Calculated properties

| compound | symmetry | case | lab value | functional | remark | result |
|---|---|---|---|---|---|---|
| TmSI | Pmmn | - | - | r2SCAN+rVV10 | 4f levels left out | calculated bandgap 2.92 eV |
| intermetallic Cu$_{2}$In | #15 | (010) in-plane biaxial strain of -1.2% | - | CHGNet 0.3.0 (machine-learned potential) | - | volume 15.1 Å3/atom |
| silver calcium tin chloride (Ag$_{2}$CaSnCl$_{6}$) | #146 | - | - | HSE06 | - | calculated bandgap 4.39 eV |
| ordered Hg$_{0.2}$Cd$_{0.8}$Te | #160 | - | Hg0.2Cd0.8Te (alloy, F-43m): band gap = 1.05 eV (300 K, optical transmission) | r2SCANh | - | calculated direct band gap 1.06 eV; density ρ 6.09 g cm⁻³; energy above the lowest-energy combination of other phases 2 meV atom⁻¹ |
| Na$_{2}$IrTeO$_{6}$ | #146 | - | - | HSE06 | - | calculated direct band gap 1.84 eV |
| Li$_{2}$FeSiO$_{4}$ | #31 | - | - | PBEsol+DMFT | - | maximum dynamically screened moment of a d shell in the paramagnetic state 3.852 μB; max. instantaneous d moment 3.872 μB |
| Bi$_{2}$Cu$_{2}$O$_{2}$SeS | #99 | neutral missing oxygen atom (v$_\text{O}$), O-rich conditions | - | r2SCAN | - | formation energy 3.67 eV |
| scandium iron silicide (Sc$_{3}$Fe$_{2}$Si$_{3}$) | #63 | neutral missing silicon atom (v$_\text{Si}$), 8f site at (0, 0.11, 0.04), Si-rich conditions | - | r2SCAN | - | unrelaxed formation energy E$_{f}$ 3.52 eV; change in total magnetic moment 0.5 μB |
| zinc telluride (ZnTe) | - | - | longitudinal speed of sound = 3.8 km/s (298 K), Debye temperature = 220 K (from elastic constants, from measured elastic constants) | r2SCAN | - | longitudinal elastic wave velocity 3.85 km s⁻¹; shear-wave speed 2.12 km s⁻¹; Debye temperature θ$_{D}$ 228 K |
| MgCd3S4 | P-43m | (100) surface, ending in half a plane of Cd over 2 S, from the bulk band edges | - | HSE06 | - | CBM depth below vacuum 3.73 eV |
| C9H9NO2 | P-1 | - | - | r2SCAN+rVV10 | - | 45 component of the elastic stiffness tensor in Voigt notation -4.6 GPa; 46 component of the elastic stiffness tensor in Voigt notation 1.3 GPa; 56 component of the elastic stiffness tensor in Voigt notation 0.5 GPa |
| monoclinic ZrO$_{2}$ | - | native oxygen interstitial (O$_\text{i}$), growth conditions giving the lowest defect formation energy | - | r2SCAN with HSE06 band edges | - | formation energy (charge +2, Fermi level at VBM) 0.80 eV; formation energy (charge +1, Fermi level at VBM) 1.63 eV; formation energy (charge -1, Fermi level at VBM) 5.27 eV; formation energy (charge -2, Fermi level at VBM) 7.29 eV |